r2SCAN+rVV10 gives BaCaAu2Sb2 (space group P-3m1) (remark: metallic, and in good metals electrons carry most of the heat) a K/G of 1.76, a speed of sound (longitudinal) of 3.50 km s⁻¹, a transverse elastic wave velocity v$_t$ of 1.99 km s⁻¹, an average sound velocity of 2.21 km s⁻¹, a Debye temperature T$_D$ of 218 K and a minimum lattice thermal conductivity κ$_{min}$ of 0.46 W m⁻¹ K⁻¹.
r2SCAN gives Y$_2$PtIn$_8$ (space group P4/mmm, #123) (remark: metallic, and in good metals electrons carry most of the heat) a K/G of 2.32, a speed of sound (longitudinal) of 3.67 km s⁻¹, a transverse elastic wave velocity v$_t$ of 1.92 km s⁻¹, an average sound velocity of 2.15 km s⁻¹, a Debye temperature T$_D$ of 222 K and a minimum lattice thermal conductivity κ$_{min}$ of 0.50 W m⁻¹ K⁻¹.
r2SCAN predicts that Zr2NiGe2 (space group C2/m) (remark: metallic, and in good metals electrons carry most of the heat) has a K/G of 1.82, a speed of sound (longitudinal) of 5.86 km s⁻¹, a transverse elastic wave velocity v$_t$ of 3.30 km s⁻¹, an average sound velocity of 3.67 km s⁻¹, a Debye temperature T$_D$ of 426 K and a minimum lattice thermal conductivity κ$_{min}$ of 1.1 W m⁻¹ K⁻¹.
r2SCAN predicts that La$_2$CoGe$_3$ (space group P6/mmm, #191) (remark: metallic, and in good metals electrons carry most of the heat) has a K/G of 1.38, a speed of sound (longitudinal) of 4.86 km s⁻¹, a transverse elastic wave velocity v$_t$ of 2.95 km s⁻¹, an average sound velocity of 3.26 km s⁻¹, a Debye temperature T$_D$ of 344 K and a minimum lattice thermal conductivity κ$_{min}$ of 0.75 W m⁻¹ K⁻¹.
r2SCAN gives Ni$_4$SnSb$_{12}$ (space group Im$\bar{3}$, #204) (remark: metallic, and in good metals electrons carry most of the heat) a K/G of 2.46, a speed of sound (longitudinal) of 4.02 km s⁻¹, a transverse elastic wave velocity v$_t$ of 2.06 km s⁻¹, an average sound velocity of 2.31 km s⁻¹, a Debye temperature T$_D$ of 241 K and a minimum lattice thermal conductivity κ$_{min}$ of 0.56 W m⁻¹ K⁻¹.
r2SCAN predicts that Y$_2$Au$_3$Ge (space group Pmm2, #25) (remark: metallic, and in good metals electrons carry most of the heat) has a K/G of 2.70, a speed of sound (longitudinal) of 3.72 km s⁻¹, a transverse elastic wave velocity v$_t$ of 1.85 km s⁻¹, an average sound velocity of 2.08 km s⁻¹, a Debye temperature T$_D$ of 224 K and a minimum lattice thermal conductivity κ$_{min}$ of 0.54 W m⁻¹ K⁻¹.
r2SCAN gives VNi (space group P4/mmm) (remark: metallic, and in good metals electrons carry most of the heat) a K/G of 2.45, a speed of sound (longitudinal) of 6.65 km s⁻¹, a transverse elastic wave velocity v$_t$ of 3.42 km s⁻¹, an average sound velocity of 3.83 km s⁻¹, a Debye temperature T$_D$ of 504 K and a minimum lattice thermal conductivity κ$_{min}$ of 1.5 W m⁻¹ K⁻¹.
r2SCAN gives KNaPrTaO5 (space group P4/nmm) a K/G of 2.05, a speed of sound (longitudinal) of 4.92 km s⁻¹, a transverse elastic wave velocity v$_t$ of 2.67 km s⁻¹, an average sound velocity of 2.98 km s⁻¹, a Debye temperature T$_D$ of 358 K and a minimum lattice thermal conductivity κ$_{min}$ of 0.93 W m⁻¹ K⁻¹.
r2SCAN gives CdO (cadmium oxide) (space group P4$_2$/mnm, #136) a K/G of 7.54, a speed of sound (longitudinal) of 4.12 km s⁻¹, a transverse elastic wave velocity v$_t$ of 1.38 km s⁻¹, an average sound velocity of 1.58 km s⁻¹, a Debye temperature T$_D$ of 182 K and a minimum lattice thermal conductivity κ$_{min}$ of 0.58 W m⁻¹ K⁻¹. As measured, CdO (NaCl structure, Fm-3m) has a Debye temperature of 255 K (diffraction, neutral-atom scattering factors, X-ray Debye-Waller factors).
r2SCAN predicts that La$_4$Pb$_3$ (space group I$\bar{4}$3d, #220) (remark: metallic, and in good metals electrons carry most of the heat) has a K/G of 1.73, a speed of sound (longitudinal) of 3.21 km s⁻¹, a transverse elastic wave velocity v$_t$ of 1.84 km s⁻¹, an average sound velocity of 2.04 km s⁻¹, a Debye temperature T$_D$ of 186 K and a minimum lattice thermal conductivity κ$_{min}$ of 0.36 W m⁻¹ K⁻¹.
r2SCAN gives CuAu$_2$Zn$_3$ (space group Cmmm, #65) (remark: metallic, and in good metals electrons carry most of the heat) a K/G of 4.54, a speed of sound (longitudinal) of 3.75 km s⁻¹, a transverse elastic wave velocity v$_t$ of 1.55 km s⁻¹, an average sound velocity of 1.75 km s⁻¹, a Debye temperature T$_D$ of 213 K and a minimum lattice thermal conductivity κ$_{min}$ of 0.64 W m⁻¹ K⁻¹.
r2SCAN+rVV10 gives Sr$_7$CaN$_3$ (space group P3m1, #156) (remark: metallic, and in good metals electrons carry most of the heat) a K/G of 2.43, a speed of sound (longitudinal) of 3.54 km s⁻¹, a transverse elastic wave velocity v$_t$ of 1.82 km s⁻¹, an average sound velocity of 2.04 km s⁻¹, a Debye temperature T$_D$ of 192 K and a minimum lattice thermal conductivity κ$_{min}$ of 0.40 W m⁻¹ K⁻¹.
r2SCAN predicts that Tl2CeF6 (space group Immm) has a K/G of 5.06, a speed of sound (longitudinal) of 2.88 km s⁻¹, a transverse elastic wave velocity v$_t$ of 1.14 km s⁻¹, an average sound velocity of 1.29 km s⁻¹, a Debye temperature T$_D$ of 145 K and a minimum lattice thermal conductivity κ$_{min}$ of 0.41 W m⁻¹ K⁻¹.
r2SCAN gives CoNi$_2$Al$_3$ (space group P4/mmm, #123) (remark: metallic, and in good metals electrons carry most of the heat) a K/G of 1.79, a speed of sound (longitudinal) of 7.12 km s⁻¹, a transverse elastic wave velocity v$_t$ of 4.03 km s⁻¹, an average sound velocity of 4.48 km s⁻¹, a Debye temperature T$_D$ of 588 K and a minimum lattice thermal conductivity κ$_{min}$ of 1.6 W m⁻¹ K⁻¹.
r2SCAN gives V$_5$W$_5$Si$_6$ (space group Amm2, #38) (remark: metallic, and in good metals electrons carry most of the heat) a K/G of 1.71, a speed of sound (longitudinal) of 6.53 km s⁻¹, a transverse elastic wave velocity v$_t$ of 3.74 km s⁻¹, an average sound velocity of 4.16 km s⁻¹, a Debye temperature T$_D$ of 521 K and a minimum lattice thermal conductivity κ$_{min}$ of 1.4 W m⁻¹ K⁻¹.
r2SCAN+rVV10 gives SrAgSb (space group P$\bar{6}$2m, #189) (remark: metallic, and in good metals electrons carry most of the heat) a K/G of 1.71, a speed of sound (longitudinal) of 3.75 km s⁻¹, a transverse elastic wave velocity v$_t$ of 2.15 km s⁻¹, an average sound velocity of 2.39 km s⁻¹, a Debye temperature T$_D$ of 237 K and a minimum lattice thermal conductivity κ$_{min}$ of 0.50 W m⁻¹ K⁻¹. When SrAgSb (P63/mmc) is measured, the longitudinal speed of sound is 3.803 km/s (polycrystal, 295 K, ultrasonic pulse), the transverse speed of sound is 2.236 km/s (polycrystal, 295 K, ultrasonic pulse) and the Debye temperature is 243 K (polycrystal, from elastic constants, from room-temperature ultrasonic sound velocities).
r2SCAN+rVV10 gives Ca$_8$Sb$_5$Te (space group I$\bar{4}$, #82) (remark: metallic, and in good metals electrons carry most of the heat) a K/G of 1.82, a speed of sound (longitudinal) of 4.22 km s⁻¹, a transverse elastic wave velocity v$_t$ of 2.37 km s⁻¹, an average sound velocity of 2.64 km s⁻¹, a Debye temperature T$_D$ of 253 K and a minimum lattice thermal conductivity κ$_{min}$ of 0.52 W m⁻¹ K⁻¹.
r2SCAN gives YRhIrGa$_2$ (space group I$\bar{4}$m2, #119) (remark: metallic, and in good metals electrons carry most of the heat) a K/G of 2.63, a speed of sound (longitudinal) of 4.62 km s⁻¹, a transverse elastic wave velocity v$_t$ of 2.32 km s⁻¹, an average sound velocity of 2.60 km s⁻¹, a Debye temperature T$_D$ of 298 K and a minimum lattice thermal conductivity κ$_{min}$ of 0.76 W m⁻¹ K⁻¹.
r2SCAN+rVV10 predicts that PdB$_2$S$_4$O$_{16}$ (space group P$\bar{1}$, #2) has a K/G of 1.69, a speed of sound (longitudinal) of 4.13 km s⁻¹, a transverse elastic wave velocity v$_t$ of 2.38 km s⁻¹, an average sound velocity of 2.64 km s⁻¹, a Debye temperature T$_D$ of 342 K and a minimum lattice thermal conductivity κ$_{min}$ of 0.93 W m⁻¹ K⁻¹.
r2SCAN predicts that Sr$_3$Pt$_4$As$_4$ (space group Pmmm, #47) (remark: metallic, and in good metals electrons carry most of the heat) has a K/G of 2.56, a speed of sound (longitudinal) of 3.82 km s⁻¹, a transverse elastic wave velocity v$_t$ of 1.94 km s⁻¹, an average sound velocity of 2.17 km s⁻¹, a Debye temperature T$_D$ of 232 K and a minimum lattice thermal conductivity κ$_{min}$ of 0.55 W m⁻¹ K⁻¹.
r2SCAN predicts that TmZnGa (space group P6$_3$/mmc, #194) (remark: metallic, and in good metals electrons carry most of the heat) has a K/G of 1.30, a speed of sound (longitudinal) of 4.43 km s⁻¹, a transverse elastic wave velocity v$_t$ of 2.73 km s⁻¹, an average sound velocity of 3.02 km s⁻¹, a Debye temperature T$_D$ of 336 K and a minimum lattice thermal conductivity κ$_{min}$ of 0.77 W m⁻¹ K⁻¹.
r2SCAN gives Bi$_3$Pt$_3$O$_{11}$ (space group Pn$\bar{3}$, #201) (remark: metallic, and in good metals electrons carry most of the heat) a K/G of 2.51, a speed of sound (longitudinal) of 4.72 km s⁻¹, a transverse elastic wave velocity v$_t$ of 2.41 km s⁻¹, an average sound velocity of 2.70 km s⁻¹, a Debye temperature T$_D$ of 349 K and a minimum lattice thermal conductivity κ$_{min}$ of 1.0 W m⁻¹ K⁻¹.
r2SCAN+U predicts that TbFeO3 (space group Pnma) has a K/G of 2.15, a speed of sound (longitudinal) of 6.43 km s⁻¹, a transverse elastic wave velocity v$_t$ of 3.44 km s⁻¹, an average sound velocity of 3.84 km s⁻¹, a Debye temperature T$_D$ of 509 K and a minimum lattice thermal conductivity κ$_{min}$ of 1.5 W m⁻¹ K⁻¹.
r2SCAN predicts that Mg5ZnIn2 (space group I4/mmm) (remark: metallic, and in good metals electrons carry most of the heat) has a K/G of 2.28, a speed of sound (longitudinal) of 4.25 km s⁻¹, a transverse elastic wave velocity v$_t$ of 2.24 km s⁻¹, an average sound velocity of 2.50 km s⁻¹, a Debye temperature T$_D$ of 268 K and a minimum lattice thermal conductivity κ$_{min}$ of 0.63 W m⁻¹ K⁻¹.